With DFT-PBEsol, we obtain for cinnabar HgTe a lowest optical phonon at the zone centre (negative if imaginary) of 20.66 cm⁻¹, a mean linear thermal expansion coefficient at 300 K of 22.89 10⁻⁶/K, a thermal expansion coefficient across the c axis at 300 K of 25.11 10⁻⁶/K, a thermal expansion coefficient along the c axis at 300 K of 18.43 10⁻⁶/K, a mean Grüneisen parameter at 300 K of 1.561 and a heat capacity at constant pressure at 300 K of 50.66 J/(mol K). When HgTe (F-43m) is measured, the linear thermal expansion coefficient is 4.6 10⁻⁶/K (300 K), the Grüneisen parameter is -1.2 (limit T to 0 K, from thermal data) and the heat capacity is 53.8 J/(mol K) (300 K). When HgTe (zincblende, F-43m) is measured, the linear thermal expansion coefficient is 4 10⁻⁶/K (300 K). Calculations on rhombohedral F6MnZr (No. 148) with r²SCAN+U yield an isochoric heat capacity (50 K) of 46.4 J/(mol K), an isochoric heat capacity (100 K) of 97.6 J/(mol K), an isochoric heat capacity (200 K) of 148.8 J/(mol K), an isochoric heat capacity (298 K) of 170.4 J/(mol K), an isochoric heat capacity (600 K) of 191.2 J/(mol K) and an isochoric heat capacity (1000 K) of 196.0 J/(mol K). With DFT-r2SCAN, we obtain for tetragonal AlO4Rh (No. 109) an energy above hull of 73 meV/atom, a cohesive energy of 5.19 eV/atom, a states at Fermi level of 0.15 per eV per atom, an unenhanced Sommerfeld coefficient of 2.04 mJ/(mol K²) and a density of 5.56 g/cm³. With PBEsol+DMFT, we obtain for cubic Nb2TaZr (No. 225) an electronic heat capacity coefficient γ of 18.912 mJ/(mol K²). With DFT-r2SCAN, we obtain for rhombohedral Cs2O12ScTe3 (No. 166) an energy above hull of 0.0 meV/atom, a cohesive energy of 4.20 eV/atom, a states at Fermi level of 0.32 per eV per atom, an unenhanced Sommerfeld coefficient of 13.5 mJ/(mol K²), a density of 5.30 g/cm³ and a formation energy with spin-orbit coupling of -1.613 eV/atom. Calculations on tetragonal AlCa2P2Rh5 (No. 127) with DFT-r2SCAN yield an energy above hull of 75 meV/atom, a cohesive energy of 5.07 eV/atom, a states at Fermi level of 0.25 per eV per atom, an unenhanced Sommerfeld coefficient of 6.0 mJ/(mol K²) and a density of 7.26 g/cm³. Calculations on cubic Co6GaY12 (No. 204) with DFT-r2SCAN yield an energy above hull of 29 meV/atom, a cohesive energy of 4.38 eV/atom, a states at Fermi level of 0.71 per eV per atom, an unenhanced Sommerfeld coefficient of 31.5 mJ/(mol K²) and a density of 5.45 g/cm³. Calculations on trigonal CNSSc3 (No. 164) with DFT-r2SCAN yield an energy above hull of 120 meV/atom, a cohesive energy of 6.21 eV/atom, a states at Fermi level of 0.27 per eV per atom, an unenhanced Sommerfeld coefficient of 3.78 mJ/(mol K²) and a density of 3.84 g/cm³. With DFT-r2SCAN, we obtain for monoclinic As4Ni2Pd2Ti2Zr (No. 6) an energy above hull of 37 meV/atom, a cohesive energy of 4.78 eV/atom, a states at Fermi level of 0.20 per eV per atom, an unenhanced Sommerfeld coefficient of 5.2 mJ/(mol K²) and a density of 7.62 g/cm³. Calculations on ZnP (P-1) with DFT-r2SCAN yield an energy above hull of 79 meV/atom, a cohesive energy of 2.65 eV/atom, a states at Fermi level of 0.012 per eV per atom, an unenhanced Sommerfeld coefficient of 0.06 mJ/(mol K²) and a density of 4.39 g/cm³. With PBEsol+DMFT, we obtain for orthorhombic BCr2 (ε_biax = +2.4% in the (001) plane) an electronic heat capacity coefficient γ of 8.385 mJ/(mol K²). In experiments on BCr2 (Fddd), the Sommerfeld coefficient is 11.1 mJ/(mol K²) (from 2 to 10 K, from the heat capacity, on a polycrystal). With DFT-r2SCAN, we obtain for orthorhombic B6CaCr2 (No. 71) an energy above hull of 9 meV/atom, a cohesive energy of 5.57 eV/atom, a states at Fermi level of 0.34 per eV per atom, an unenhanced Sommerfeld coefficient of 7.11 mJ/(mol K²) and a density of 4.16 g/cm³. With PBEsol+DMFT, we obtain for orthorhombic AlCuPd2 (No. 65) an electronic heat capacity coefficient γ of 3.052 mJ/(mol K²). With PBEsol+DMFT, we obtain for tetragonal In4LaRhSi2 (No. 123) an electronic heat capacity coefficient γ of 4.112 mJ/(mol K²). Calculations on Sc3Au2Zn2 (Cmmm) with DFT-r2SCAN yield an energy above hull of 98 meV/atom, a cohesive energy of 3.69 eV/atom, a states at Fermi level of 0.80 per eV per atom, an unenhanced Sommerfeld coefficient of 13.23 mJ/(mol K²), a density of 8.56 g/cm³ and a formation energy with spin-orbit coupling of -0.588 eV/atom. With r²SCAN+rVV10, we obtain for amorphous silicon lanthanum oxide (Si0.62La0.38O1.81) (remark: a learned potential made the glass) a vibrational entropy at 300 K of 2.20 k_B per atom and a zero-point energy of 85.5 meV/atom. Calculations on CrRh3 (P63/mmc) with PBEsol+DMFT yield an electronic heat capacity coefficient γ of 19.112 mJ/(mol K²). Calculations on Sr2MgPd2Zn (Ibam) with DFT-r2SCAN yield an energy above hull of 31 meV/atom, a cohesive energy of 3.02 eV/atom, a states at Fermi level of 0.33 per eV per atom, an unenhanced Sommerfeld coefficient of 4.68 mJ/(mol K²) and a density of 5.40 g/cm³. With PBEsol+DMFT, we obtain for tetragonal ordered Hf0.75Ti0.25C (No. 123) an electronic heat capacity coefficient γ of 0.700 mJ/(mol K²). With PBEsol+DMFT at 600 K with a fixed double counting, we obtain for HfTi3C2 (P-3m1) a magnetic ions' share of the states at the poorer edge of the gap by DMFT, taken as 0 if there is no gap or a wide band sets it of 0.00 % and an electronic heat capacity coefficient by DMFT of 10.56 mJ/(mol K²). With PBEsol+DMFT, we obtain for Co2AgAl (P3m1) an electronic heat capacity coefficient γ of 62.40 mJ/(mol K²). With PBEsol+DMFT, we obtain for tetragonal La4O8Pd3 (No. 139) an electronic heat capacity coefficient γ of 11.56 mJ/(mol K²). Calculations on tetragonal N3TaTi2 (No. 139) with DFT-r2SCAN yield a lowest optical phonon at the zone centre (negative if imaginary) of 110.0 cm⁻¹, a mean linear thermal expansion coefficient at 300 K of 7.587 10⁻⁶/K, a mean Grüneisen parameter at 300 K of 2.185, a heat capacity at constant pressure at 300 K of 118.56 J/(mol K) and an entropy at 298.15 K of 121.86 J/(mol K). Calculations on rhombohedral Mn3NiSi4 (No. 146) (double counting: fixed, bands: pbesol, kelvin: 600) with PBEsol+DMFT at 600 K with a fixed double counting yield a magnetic ions' share of the states at the poorer edge of the gap by DMFT, taken as 0 if there is no gap or a wide band sets it of 0.00 % and an electronic heat capacity coefficient by DMFT of 31.2 mJ/(mol K²). Calculations on tetragonal Ag2CuGeS4 (No. 82) with DFT-r2SCAN yield an energy above hull of 18 meV/atom, a cohesive energy of 3.46 eV/atom, a states at Fermi level of 0.85 per eV per atom, an unenhanced Sommerfeld coefficient of 16.08 mJ/(mol K²) and a density of 4.81 g/cm³. Calculations on hexagonal As2MnY6 (No. 189) with r²SCAN+rVV10 yield an energy above hull of 53 meV/atom, a cohesive energy of 4.74 eV/atom, a states at Fermi level of 0.31 per eV per atom, an unenhanced Sommerfeld coefficient of 6.57 mJ/(mol K²) and a density of 5.34 g/cm³. Calculations on Y2PtSe (R3m) with r²SCAN+rVV10 yield an energy above hull of 116 meV/atom, a cohesive energy of 5.97 eV/atom, a states at Fermi level of 0.29 per eV per atom, an unenhanced Sommerfeld coefficient of 2.72 mJ/(mol K²), a density of 7.61 g/cm³ and a formation energy with spin-orbit coupling of -1.577 eV/atom. Calculations on cubic Ni2O4Ti (No. 227) with r²SCAN+U, quasi-harmonic to first order, at constant pressure, with the electrons' part, if any yield a heat capacity at constant pressure at 300 K by r2SCAN+U of 134.4 J/(mol K). With DFT-PBEsol, we obtain for orthorhombic RuSiZr (No. 62) a lowest optical phonon at the zone centre (negative if imaginary) of 123.4 cm⁻¹, a mean linear thermal expansion coefficient at 300 K of 6.133 10⁻⁶/K, a mean Grüneisen parameter at 300 K of 1.506, a heat capacity at constant pressure at 300 K of 68.82 J/(mol K) and an entropy at 298.15 K of 83.04 J/(mol K). With r²SCAN, harmonic, we obtain for monoclinic Hf12S8Sr (No. 10) a ratio of the lowest phonon gap's upper edge to its lower (1 if there is no gap) by r2SCAN of 1.27, a zero-point energy by r2SCAN of 34.1 meV per atom and a vibrational entropy at 298 K by r2SCAN of 676 J/(mol K). Calculations on tetragonal Co4FeMn3 (No. 123) with DFT-r2SCAN yield an energy above hull of 48 meV/atom, a cohesive energy of 4.31 eV/atom, a states at Fermi level of 0.64 per eV per atom, an unenhanced Sommerfeld coefficient of 12.00 mJ/(mol K²) and a density of 8.25 g/cm³. With PBEsol+DMFT, we obtain for the (11-20) surface plane of hexagonal PdSbSr (No. 187) (9.1 Å thick layer) an electronic heat capacity coefficient γ of 5.454 mJ/(mol K²).